Laboratory data

formula	band gap (experimental) [eV]
Ga0.917In0.083As0.079Sb0.921 (F-43m, infrared transmission)	0.62